Simulation summary

Within DFT (r2SCAN), the (10-12) facet of AlHf3N2 [P63/mmc] is found to have a work function φ of 3.52 eV.
Within r2SCAN+rVV10, Y6SbAs2Se3 [C2/m] is found to have a R(450 nm) of 29 %, a R(550 nm) of 21 %, a R(633 nm) of 16 % and a R(650 nm) of 15 %.
Within DFT (r2SCAN), D024 TiPd3 (T = 600 K) (remark: metallic, and in good metals electrons carry most of the heat; by r2SCAN, their part is 20 W/(m K) at 300 K; the lattice part leaves out scattering by electrons, so may be too high) is found to have a phonon thermal conductivity of 2.2 W m⁻¹ K⁻¹, a phonon thermal conductivity of the isotopically pure crystal of 2.2 W m⁻¹ K⁻¹, a lattice thermal conductivity at a crystallite size of 100 nm of 2.0 W m⁻¹ K⁻¹, a phononic thermal diffusivity of 0.78 mm²/s, a ρc_v of 2.77 MJ/(m³ K) and a mode-heat-capacity-weighted average anharmonic linewidth as a percentage of frequency of 3.2.
The (103) facet of CaFe2P2 [I4/mmm] (Fe termination above P) was studied in DFT (r2SCAN), where its E_surf equals 0.90 J m-2.
Y5Zr3N8 [R-3m] was studied in DFT (r2SCAN), where its bulk modulus B0 equals 204 GPa.
YAuSnSe3 [Pnma] was studied in r2SCAN+rVV10, where its VB1–VB2 splitting equals 0.14 eV.
a cubic TiN(100)/tetragonal Cu2ZnSiTe4(001) junction was studied in r2SCAN+rVV10, where its shortest interatomic distance across the interface equals 1.94 Å and its interface dipole potential equals -1.12 eV.
Within r2SCAN+U+rVV10, alpha-copper(II) metavanadate is found to have a ΔEf of -1.98 eV per atom.
Within DFT (PBEsol), naquite (iron monosilicide) is found to have a theoretical energy of the lowest unoccupied state relative to the highest occupied state of 0.132 eV.
rutile GeO2 [P42/mnm] (temperature: 300, bands: hse06, carriers: electrons, doping: 19) was studied in AMSET (r2SCAN's bands fitted to HSE06's, without spin-orbit coupling), where its thermoelectric power from AMSET for 10¹⁹ electrons/cm³ at room temperature equals -117 μV K⁻¹, its AMSET power factor at room temperature and optimal electron doping equals 4.6 μW/(cm K²), its maximum n-type power factor along the best axis at room temperature (AMSET) equals 5.3 μW/(cm K²), its thermoelectric power factor (PF) anisotropy ratio, best/worst axis, with electron doping optimised for the best axis (AMSET, T = 300 K) equals 1.2 and its maximum figure of merit zT under electron doping at room temperature using an assumed lattice thermal conductivity equals 0.13.
C20H12CuN2O4 [P21/c] was studied in r2SCAN+rVV10, where its density-of-states mass of conduction electrons equals 15 m₀, its effective density of states in the conduction band at room temperature equals 1.5e+21 cm⁻³, its energy offset of the next same-spin conduction band equals 0.18 eV, its density of states effective mass of holes equals 11 m₀, its effective density of states for holes at room temperature equals 9.8e+20 cm⁻³ and its splitting between the top valence band and the next same-spin band equals 0.49 eV.
Gd3Ga2 [I4/mcm] was studied in DFT (r2SCAN), where its average Bader volume of Gd equals 21.5 Å^3 and its average Bader volume of Ga equals 32.5 Å^3.
The Sn-F pair (Sn(Si)–F(i)) in diamond cubic elemental silicon was studied in hybrid DFT (HSE06), where its Eb (energy released on pairing) for Sn(Si)^{0} + F(i)^{+} → (Sn(Si)–F(i))^{+} equals -0.12 eV and its Eb (energy released on pairing) for Sn(Si)^{0} + F(i)^{-} → (Sn(Si)–F(i))^{-} equals 0.08 eV.
Within r2SCAN+U, K2PaPuO6 [P4/mmm] is found to have an average partial charge on potassium by Bader partitioning of 0.85 e, an average partial charge on protactinium by Bader partitioning of 2.97 e, an average partial charge on plutonium by Bader partitioning of 2.63 e and an average partial charge on oxygen by Bader partitioning of -1.22 e.
Y2PtAl6Ge4 [R-3m] was studied in DFT (r2SCAN), where its Y 4d electron count per atom (filled states) equals 2.0, its centre of gravity of the occupied Y 4d states with respect to the Fermi energy equals -3.08 eV, its Pt 5d electron count per atom (filled states) equals 9.0, its centre of gravity of the occupied Pt 5d states with respect to the Fermi energy equals -4.88 eV, its Al 3p electron count per atom (filled states) equals 1.9 and its centre of gravity of the occupied Al 3p states with respect to the Fermi energy equals -4.66 eV.
Within DFT (r2SCAN), MgMnSe2 [R-3m] is found to have a ΔE_hull of 37 meV atom⁻¹, a cohesive energy of the solid of 3.67 eV per atom and a ρ of 4.83 g cm⁻³.
Na3Rh3TiS8 [R-3m] was studied in DFT (r2SCAN), where its average partial charge on sodium by Bader partitioning equals 0.86 e, its average partial charge on rhodium by Bader partitioning equals 0.65 e, its average partial charge on titanium by Bader partitioning equals 1.91 e and its average partial charge on sulfur by Bader partitioning equals -0.81 e.
CaBi3S6 [P21/m] was studied in r2SCAN+rVV10 (remark: metallic, and in good metals electrons carry most of the heat), where its B/G equals 2.77, its P-wave velocity VP equals 3.40 km s⁻¹, its shear wave velocity equals 1.68 km s⁻¹, its average elastic wave velocity vm equals 1.88 km s⁻¹, its θD equals 191 K and its glass limit of κ_lat equals 0.44 W m⁻¹ K⁻¹.
palladium [Im-3m] was studied in DFT (r2SCAN), where its PDOS(EF) of palladium 4d orbitals per eV per atom of Pd equals 1.14.
Ba2La5MgGa12 [R-3m] was studied in r2SCAN+rVV10, where its shear modulus G equals 37 GPa and its modulus of elasticity equals 89 GPa.
Within DFT (r2SCAN), NiCu2P [R3m] is found to have a colour parameter L* of 77, an a* coordinate in CIELAB color space of 5, a CIELAB b* (+ yellow, − blue) of 7 and a chroma (C*ab) of 9.
the tetragonal Ba2OTe(001)/mullite-type Bi2Al4O9(001) heterojunction was studied in r2SCAN+rVV10 with HSE06 band edges, where its hole barrier from the film into the substrate equals 1.60 eV and its electron barrier from the substrate into the film equals 0.15 eV.
NbSbO4 [Cm] was studied in hybrid DFT (HSE06), where its theoretical minimum direct band gap equals 4.31 eV, its theoretical Eg (with SOC) equals 3.57 eV and its theoretical minimum direct band gap with spin-orbit coupling equals 4.31 eV. When NbSbO4 (Pna21) is measured, the band gap is 3.12 eV (powder) and the band gap is 3.1 eV (powder).
K3Y2BiO6 [C2/m] was studied in DFT (r2SCAN), where its theoretical bandgap equals 3.61 eV.
A neutral O vacancy in FeTi2O2(PO4)2 [P21/c] (site 4e at 0.06 0.75 0.91, O-rich) was studied in r2SCAN+U, where its total magnetic moment change ΔM equals 0.0 μ_B.
ScMgZn2 [Cmcm] was studied in DFT (r2SCAN), where its DOS at EF equals 0.48 per eV per atom.
iron(III) borate [Pnma] was studied in r2SCAN+U, where its √⟨u_a²⟩ of O at 298 K equals 0.078 Å, its O rms displacement from equilibrium along b, ⟨u_b²⟩^(1/2), at 298 K equals 0.068 Å and its root-mean-square displacement of oxygen along the c axis at 298 K equals 0.069 Å.
A15 V3Au (-1% uniaxial deformation along [001]) was studied in CHGNet 0.3.0 (machine-learned potential), where its energy difference ΔE with respect to the unstrained lattice equals 0.509 meV atom⁻¹ and its σ (uniaxial, tension positive) equals -1.235 GPa.
Neutral Sc on the Zn site in Sc2NbZn [P4/mmm] (32 atoms/cell) was studied in DFT (PBEsol), where its DOS near EF (about ±0.4 eV) equals 1.038 states/eV per atom.
Within DFT (PBEsol), Sc4ZrCu [P4/mmm] is found to have a bulk modulus B0 of 69 GPa.
C2H6ONCl [P21/m] was studied in r2SCAN+rVV10, where its cell volume per atom equals 9.7 Å³ per atom. Measurements on it find a volume of 10.42 Å³/atom (298 K, diffraction).
SrMg11Ni [C2/m] was studied in DFT (r2SCAN), where its PDOS(EF) of strontium 4d orbitals per eV per atom of Sr equals 1.56 and its PDOS(EF) of nickel 3d orbitals per eV per atom of Ni equals 0.78.